Calculated properties

trigonal Ba₃PbFe₂O₉ (P3̄m1)
functional: HSE06 hybrid DFT
calculated Eg (one spin channel): 2.20 eV

Ca2SmTaO6 (Pc)
functional: HSE06 hybrid DFT
remark: 4f levels left out
calculated E_gap: 6.06 eV

Be2SiON2 (I-4m2)
functional: HSE06 hybrid DFT
calculated direct band gap: 5.87 eV

rhombohedral Ga₃AlBSb₅ (R3m)
functional: DFT (PBEsol)
softest optical mode frequency at q = 0 (negative if unstable): 33.30 cm-1

tetragonal Nb₃Mo₂ (I4/mmm)
functional: r2SCAN meta-GGA
unscreened Drude ħω_p: 7.44 eV
minimum unscreened ħω_p over polarizations: 6.61 eV
lowest volume plasmon energy Ep: 11.03 eV
negative of the ratio of the real to the imaginary part of the permittivity at 633 nm: 0.12
solar absorptance at zero transmittance: 32 %
luminous transmittance T_lum for a 10 nm thin film: 16 %

rhombohedral Tl₃HfF₇ (R3m)
functional: HSE06 hybrid DFT
calculated E_gap: 4.31 eV

PdTe2 (P-3m1)
functional: r2SCAN+rVV10
principal EFG component Vzz at the Te site: 9.59 ×10²¹ V/m²
ηQ(Te): 0.00

tetragonal W₄Mo (I4/m)
functional: r2SCAN meta-GGA
L*: 80
CIELAB a*: -2
CIE b*: 3
C* value in CIELAB color space: 3

triclinic C₁₉H₁₅BrO₃ (P1̄)
functional: r2SCAN meta-GGA
Eg (r2SCAN, no SOC): 2.34 eV

BaCo2F6 (P-31m), +2.4% uniaxial strain along [11-20]
functional: DFT (PBEsol)
remark: without LO-TO splitting
maximum zone-center phonon frequency (no LO-TO splitting): 442 cm-1

monoclinic MgGa₂S₂Te₂ (C2)
functional: PET-OMAD-S+D3(BJ) (machine-learned potential)
remark: without LO-TO splitting
maximum zone-center phonon frequency (no LO-TO splitting): 346 cm-1

trigonal AcAgTeO₆ (P312)
functional: rMS-RPBEl
volume per atom: 15.4 A^3/atom

cubic Th₂Rh₆B (Fm3̄m)
functional: r2SCAN meta-GGA
net magnetization: 0.11 μB/atom

VCuSb (P4/nmm)
functional: r2SCAN meta-GGA
resistivity–mean free path product along the worst axis: 34.5 ×10⁻¹⁶ Ω m²

monoclinic Y₄PtInGe₄ (C2/m)
functional: r2SCAN meta-GGA
total spin mag. moment incl. SO coupling: 0.41 μB per formula unit

orthorhombic NbPS (Immm)
functional: r2SCAN meta-GGA
elastic modulus c11: 195 GPa
elastic modulus c12: 86.8 GPa
elastic modulus c13: 114 GPa
elastic modulus c22: 334 GPa
elastic modulus c23: 80.5 GPa
elastic modulus c33: 279 GPa

tetragonal RuRh₄ (I4/m)
functional: r2SCAN meta-GGA
volume per atom: 13.7 A^3/atom

Y₂SiO₅(201̄) [C2/c]/CdZnTe₂(100) [P4̄m2] [zincblende (110)] interface
functional: r2SCAN+rVV10
work of interfacial separation: 0.574 J m⁻²
smallest cross-interface atomic separation: 1.90 Å
dipole potential step across the interface: -0.849 eV

monoclinic Cs₂Li₃I₅ (C2/m)
functional: r2SCAN+rVV10 shifted to the HSE06 gap
lowest photon energy with direct absorption coefficient α_dir ≥ 1 μm⁻¹: 5.10 eV
calculated offset of the absorption onset above the band gap: 0.15 eV
lowest photon energy with direct absorption coefficient α_dir ≥ 10 μm⁻¹: 5.80 eV
589 nm absorption coefficient due to k-conserving transitions: 0.00 per μm
photovoltaic efficiency limit of a 0.5 μm film from direct optical transitions: 0.0 %

Cu0.9Ag0.1GaTe2 (I-42d), random alloy
functional: r2SCAN+rVV10
volume per atom: 27.2 A^3/atom

triclinic C₁₄H₁₄N₄O₆ (P1̄), 4.5 GPa
functional: r2SCAN+D3(BJ)
volume per atom: 7.5 A^3/atom
experiment: C14H14N4O6 (P-1) at ambient pressure: volume = 9.08 Å³/atom (100 K, diffraction)

hexagonal La₃PdIn₅ (P6̄2m)
functional: r2SCAN meta-GGA
electron occupation of the 5s subshell per indium atom: 1.1
barycentre of the filled part of the In 5s band referenced to the Fermi energy: -5.76 eV
electron occupation of the 5p subshell per indium atom: 2.1
barycentre of the filled part of the In 5p band referenced to the Fermi energy: -2.25 eV

monoclinic Na₂In₄I₃Cl₃ (C2)
functional: DFT (PBEsol)
transverse sound velocity vt of the polycrystalline aggregate: 1.054 km s⁻¹
Debye characteristic temperature from elastic data: 112.9 K

orthorhombic Cs₂AgTaS₄ (Fddd)
functional: r2SCAN and r2SCAN+rVV10
ion-clamped dielectric constant: 3.79
ionic contribution to the dielectric constant: 2.45
index of refraction: 1.95
birefringence Δn: 0.252
normal-incidence reflectivity from ε∞: 0.103
optical polarizability: 29.3 Å³ per formula unit